Computed values

DFT-PBEsol predicts that ZrGe2C3 (Imm2) has a hole eff. mass (directional harmonic avg.) of 0.665 m_e, a VRH shear modulus G of 53.43 GPa, an E$_{VRH}$ of 144.3 GPa, a Poisson's ratio from the Hill-averaged bulk and shear moduli of 0.350 and a speed of sound (longitudinal, polycrystalline) of 6.404 km s⁻¹.
DD-RSH-CAM gives C$_2$F$_4$ (TFE) (P2$_1$/c) a theoretical band gap of 10.0 eV.
DFT-r2SCAN gives Ti (Cmcm) an elastic tensor component C$_{11}$ of 230 GPa, an elastic tensor component C$_{12}$ of 67.6 GPa, an elastic tensor component C$_{13}$ of 83.1 GPa, an elastic tensor component C$_{22}$ of 135 GPa, an elastic tensor component C$_{23}$ of 64.6 GPa and an elastic tensor component C$_{33}$ of 146 GPa.
the study of a defect in HSE06 (with r²SCAN+rVV10's lattice and size correction) gives a ruthenium dopant on a gallium site (Ru$_\text{Ga}$) in GaAlSe$_3$ (gallium aluminum selenide) (Cc) an E$_C$ − E$_D$ (HSE06) of 1.80 eV, a HSE06 defect acceptor level above the VBM of 1.47 eV and a deepest defect energy level above the VBM or below the CBM, whichever is closer (DFT-HSE06) of 1.06 eV.
r²SCAN+rVV10 gives SrZnSnSe4 (Ama2) an elastic tensor component C$_{11}$ of 55.4 GPa, an elastic tensor component C$_{12}$ of 21.1 GPa, an elastic tensor component C$_{13}$ of 23.0 GPa, an elastic tensor component C$_{22}$ of 65.2 GPa, an elastic tensor component C$_{23}$ of 20.9 GPa and an elastic tensor component C$_{33}$ of 84.7 GPa.
DFT-PBEsol gives a (1 0 0) slab of GaAlSb$_2$ (gallium aluminum antimonide) (Pmn2$_1$) (8.7 Å thick) a surface energy of 0.5 J/m2.
r²SCAN+U predicts that AgCuPtO$_4$ (silver copper platinum oxide) (Imma) has a g(E$_F$) of 0.30 per eV per atom.
DFT-PBEsol gives cubic aluminum nitride (F$\bar{4}$3m) an average volume per atom of 11 Å³ per atom. In the lab, AlN (P63mc) shows a volume of 10.43 Å³/atom (diffraction).
HSE06+SOC gives n-type carriers in cubic BZO (Pm$\bar{3}$m) a maximum power factor per unit relaxation time (PF/τ) at 300 K of 12 ×10¹⁰ W/(m K² s), a maximum power factor per unit relaxation time (PF/τ) at 600 K of 39 ×10¹⁰ W/(m K² s) and a maximum power factor per unit relaxation time (PF/τ) at 900 K of 75 ×10¹⁰ W/(m K² s).
r²SCAN+rVV10 with HSE06 band edges gives the fcc Al(111)/tetragonal Sr$_4$P$_2$O(001) contact (remark: this method failed a lab check: a barrier's change between two metals on one substrate) a Schottky barrier height for electrons of 0.393 eV and a Schottky barrier height for holes of 1.51 eV.
DFT-r2SCAN predicts that the (411) surface of NdTh8 (I4/mmm) has a surface energy of 1.1 J/m2.
DFT-r2SCAN gives LaCu6In6 (Immm) an orbital-resolved DOS at E$_F$ for La 5d (eV⁻¹ per La atom) of 0.52, an orbital-resolved DOS at E$_F$ for La 4f (eV⁻¹ per La atom) of 0.078, an orbital-resolved DOS at E$_F$ for Cu 3d (eV⁻¹ per Cu atom) of 0.066, an orbital-resolved DOS at E$_F$ for In 5s (eV⁻¹ per In atom) of 0.047 and an orbital-resolved DOS at E$_F$ for In 5p (eV⁻¹ per In atom) of 0.24.